Calculated properties

Al<sub>2</sub>SiO (I-42d), p-type carriers by HSE06 + SOC -> thermopower at 300 K for a doping level of 1e+18 cm⁻³ 22 μV/K, thermopower at 300 K for a doping level of 1e+19 cm⁻³ 27 μV/K, thermopower at 300 K for a doping level of 1e+20 cm⁻³ 52 μV/K, thermopower at 300 K for a doping level of 1e+21 cm⁻³ 31 μV/K
amorphous Hf<sub>0.51</sub>Si<sub>0.38</sub>Al<sub>0.11</sub>O<sub>1.94</sub> by r2SCAN+rVV10 (remark: a learned potential made the glass) -> high-frequency dielectric constant ε<sub>∞</sub> 3.31, total static dielectric constant 10.7
Sc<sub>6</sub>Ag<sub>5</sub>Au (Cmmm) by DFT-r2SCAN -> density of states at the Fermi level with spin-orbit coupling 0.70 per eV per atom
Na<sub>2</sub>AuAsI<sub>6</sub> (R3) by r2SCAN+rVV10 -> normalized first moment of the occupied I 5p projected density of states about the VBM -1.89 eV
CdHf2Mo (P4/mmm) by PET-MAD-S 1.6 (machine-learned potential) -> C44 65.75 GPa, ν<sub>VRH</sub> 0.298, longitudinal wave speed c<sub>L</sub> in a polycrystal 4.004 km/s, speed of sound (shear waves, polycrystal) 2.148 km/s, Debye temperature from elastic wave velocities 263.8 K
γ′-Fe4N (Pm-3m) by the calculation of magnetocrystalline anisotropy (cubic symmetry alone, to second order) -> K (self-consistent r2SCAN+SOC) 0.00 MJ/m³, MAE per magnetic atom (r2SCAN, self-consistent) 0.000 meV, self-consistent anisotropy field B<sub>a</sub> at the r2SCAN level 0.0 T, upper bound on (BH)_max from self-consistent r2SCAN 0 kJ/m³, dimensionless magnetic hardness calculated self-consistently with r²SCAN 0.00
YAu<sub>3</sub> (Pmmn) by DFT-r2SCAN -> CIELAB lightness L* 82, color coordinate a* 0.00, color parameter b* 12, chroma C* 12
CsCu<sub>2</sub>ICl<sub>2</sub> (P2<sub>1</sub>/m) by r2SCAN+rVV10 -> E<sub>hull</sub> 0.0 meV per atom, cohesive energy (E<sub>coh</sub>) 3.27 eV atom⁻¹, density ρ 4.61 g cm⁻³, SOC-corrected formation energy -1.075 eV atom⁻¹
BaCu<sub>2</sub>GeS<sub>4</sub> (P3<sub>1</sub>21) by DFT-r2SCAN (remark: without LO-TO splitting) -> top zone-centre optical mode 389 cm⁻¹
YAsS<sub>4</sub> (P-1) by r2SCAN+rVV10 -> C24 -1.9 GPa, C25 -0.2 GPa, C26 0.1 GPa, C34 3.7 GPa, C35 0.1 GPa, C36 0.7 GPa
ordered Mg<sub>0.5</sub>Hg<sub>0.5</sub>Te (P3m1) by DFT-r2SCAN -> conduction-band effective mass 0.07 m₀
ScHf<sub>3</sub>N<sub>4</sub> (Pm-3m) by G0W0 from r2SCAN -> τ<sub>e</sub> at 2 eV (G₀W₀) 6.9 fs, inelastic mean free path of electrons at 2 eV from one-shot GW 6.1 nm, inelastic mean free path of electrons at 5 eV from one-shot GW 1.1 nm, G0W0 hole lifetime at 2 eV 7.0 fs, hole IMFP at 2 eV (G0W0) 6.7 nm
La<sub>2</sub>Au<sub>3</sub>Sb (Pmm2) by DFT-r2SCAN -> CIELAB lightness L* 73, color coordinate a* 0.00, color parameter b* 3, chroma C* 3
U<sub>2</sub>MnCo<sub>3</sub>Si<sub>4</sub> (P-4m2) by DFT-r2SCAN -> magnetic moment per atom 0.25 Bohr magnetons per atom
C<sub>20</sub>H<sub>17</sub>ClN<sub>2</sub>O<sub>4</sub> (P1), pressure: 4 GPa by rVV10 (remark: doubtful) -> conduction-band effective mass 4.67 m₀
Ru<sub>2</sub>HfAl (P4/mmm) by DFT-r2SCAN -> average Bader volume of Ru 21.0 Å³, average Bader volume of Hf 12.2 Å³, average Bader volume of Al 6.3 Å³
C<sub>16</sub>H<sub>22</sub>O<sub>10</sub>Pb<sub>2</sub> (P-1) by DFT-r2SCAN -> r2SCAN band gap without spin-orbit coupling 3.72 eV
costibite cobalt antimony sulfide (Pmn2<sub>1</sub>) by DFT-r2SCAN -> ε<sub>2</sub>^inter(3 eV) 16, ε<sub>2</sub>^inter(5 eV) 11
Ba1 O7 Te2 Zn1 (#40), neutral Ba vacancy (V(Ba)), Ba-rich by DFT-r2SCAN -> formation energy before geometry optimization 11.72 eV
TlCaVF<sub>6</sub> (Imma) by r2SCAN+U -> E<sub>hull</sub> 41 meV per atom, density ρ 4.85 g cm⁻³, SOC-corrected formation energy -3.241 eV atom⁻¹
Li<sub>2</sub>CeBr<sub>6</sub> (P-31m) by r2SCAN+rVV10 -> energy spacing of the two uppermost valence bands 0.00 eV
Ca<sub>6</sub>HfS<sub>8</sub> (Fm-3m), conduction electrons by HSE06 + SOC -> thermopower at 600 K for a doping level of 1e+18 cm⁻³ -621 μV/K, thermopower at 600 K for a doping level of 1e+19 cm⁻³ -424 μV/K, thermopower at 600 K for a doping level of 1e+20 cm⁻³ -234 μV/K, thermopower at 600 K for a doping level of 1e+21 cm⁻³ -85 μV/K
titanium monoboride contact to c-BN(001) by r2SCAN with HSE06 band edges (remark: this method failed its lab check) -> n-SBH 2.93 eV, p-SBH 2.85 eV
AuIn2 (Fm-3m), +1.5% biaxial strain in the (110) plane by DFT-PBEsol -> calculated energy band gap 0.00 eV; vs expt.: unstrained AuIn2 (Fm-3m): band gap 0 eV (a metal, no gap)